Calculations on SrMoO3 (strontium molybdenum trioxide) (I4/mcm, #140) with PBEsol+DMFT yield a γel of 6.125 mJ/(mol K²). Experiment gives SrMoO3 (Imma) a Sommerfeld coefficient of 7.9 mJ/(mol K²) (roughly, from the heat capacity, on single crystals).

With PBEsol+DMFT, we obtain for PdNb2Se6 (C2/m) (-1% biaxial strain in the (100) plane) a γel of 4.725 mJ/(mol K²).